| Formula | Space group | System | Method | Remark | Result | experiment |
|---|---|---|---|---|---|---|
| Ir₂PtCuAl₄ | C222 | - | DFT-HSE06 | - | lowest optical phonon at the zone centre (negative if imaginary) 85.26 cm⁻¹ | - |
| mercury sulfide | R3m | - | Stillinger-Weber (force field) | - | volume 25.1 Å³/atom | HgS (F-43m): volume 25.05 Å³/atom (diffraction) |
| MgNiO2 | I41/amd | - | r2SCAN+U | - | mean electron effective mass 2.30 m_e | - |
| Ba2CaTe3 | P-3m1 | (10-12) surface, ending in Ba2CaTe3 over Ba2CaTe3 | r2SCAN+rVV10 | - | surface energy 0.39 J/m2 | - |
| CsPbYI₆ | P312 | - | r2SCAN+rVV10 | - | field gradient Vzz (Y) -1.12 ×10²¹ V/m²; field gradient's asymmetry (Y) 0.00; field gradient Vzz (I) -16.2 ×10²¹ V/m²; field gradient's asymmetry (I) 0.47; quadrupole coupling size (I) 269 MHz; highest NQR line (I) 77.8 MHz | - |
| NiCdF₆ | R-3 | -2% uniaxial deformation along [0001] | MN12-SX | - | calculated band gap 4.36 eV | - |
| Ti6MnGe | P-4m2 | - | DFT-r2SCAN | - | volume 16.1 Å³/atom | - |
| boron nitride | P6₃mc | temperature: 300, grain: 20 | DFT-HSE06 | - | lattice thermal conductivity along c at 300 K by the Boltzmann equation in HSE06 147.25 W/(m K) | BN (hexagonal (α-BN), P63/mmc): thermal conductivity 2.9 W/(m K) (along c) |
| Y₂ZrCo₂ | P4/mbm | - | DFT-r2SCAN | - | formation energy -0.02 eV/atom | - |
| Hf6AlSn | P4/mmm | - | DFT-r2SCAN | - | bulk modulus 115 GPa | - |
| Ba₃InZr₂O₉ | P-3m1 | - | DFT-HSE06 | - | calculated band gap 0.00 eV | - |
| amorphous Sn57In20Ga14Al9 oxide | - | - | r2SCAN+rVV10 | a learned potential made the glass; this method failed its lab check; its conductivities tend to be low | Allen-Feldman thermal conductivity (100 K) 0.423 W/(m K); Allen-Feldman thermal conductivity (150 K) 0.573 W/(m K); Allen-Feldman thermal conductivity (200 K) 0.679 W/(m K); Allen-Feldman thermal conductivity (250 K) 0.755 W/(m K); Allen-Feldman thermal conductivity (400 K) 0.874 W/(m K); Allen-Feldman thermal conductivity (500 K) 0.911 W/(m K) | - |
| Ga₃AlAsP₃ | Pmm2 | - | DFT-r2SCAN | - | volume 20.9 Å³/atom | - |
| FeB-type zirconium monogermanide | - | - | DFT-r2SCAN | - | permittivity at 633 nm (ε1) 2.0; permittivity at 633 nm (ε2) 18 | - |
| NiNbP₂ | P6₃/mmc | - | DFT-HSE06 | - | volume 13.8 Å³/atom | NiNbP2 (Pnma): volume 13.78 Å³/atom (diffraction) |
| Ba₃YFe₂O₉ | P3m1 | - | r2SCAN+U | - | volume 14.1 Å³/atom | - |
| Zr₂Te₃ | C2/c | - | r2SCAN+rVV10 | - | resistivity times mean free path along worst axis 36.7 ×10⁻¹⁶ Ω m² | - |
| ZrAgGa2 | P4/mmm | at 3 GPa | PET-OMAD-S (machine-learned potential) | - | lowest optical phonon at the zone centre (negative if imaginary) 89.54 cm⁻¹ | - |
| barium tritelluride | P-42₁m | - | PBEsol+SOC | - | calculated band gap 0.59 eV | - |
| V₂CoSi₂ | Immm | - | DFT-HSE06 | - | lowest optical phonon at the zone centre (negative if imaginary) 22.57 cm⁻¹ | - |
| CaGeSiO₅ | C2/c | iron-on-germanium substitution (Fe_Ge), defect formation energy minimized over growth conditions | r2SCAN with HSE06 band edges | further charges may be stable | formation energy with Fermi level at valence band top (charge +1) -0.35 eV; formation energy with Fermi level at valence band top (charge 0) 0.84 eV; formation energy with Fermi level at valence band top (charge -1) 3.32 eV; formation energy with Fermi level at valence band top (charge -2) 8.23 eV | - |
| barium gallate | P6₃ | - | r2SCANh | - | electronic permittivity 3.12; lowest optical vibration at Γ 57 cm⁻¹; highest vibration at Γ, with the longitudinal shift 819 cm⁻¹ | - |
| SiSb4Se7 | P-3m1 | - | r2SCAN+rVV10 | - | bulk modulus 38 GPa | - |
| MnPd₃Ga | C2/c | - | DFT-r2SCAN | - | calculated band gap 0.00 eV | - |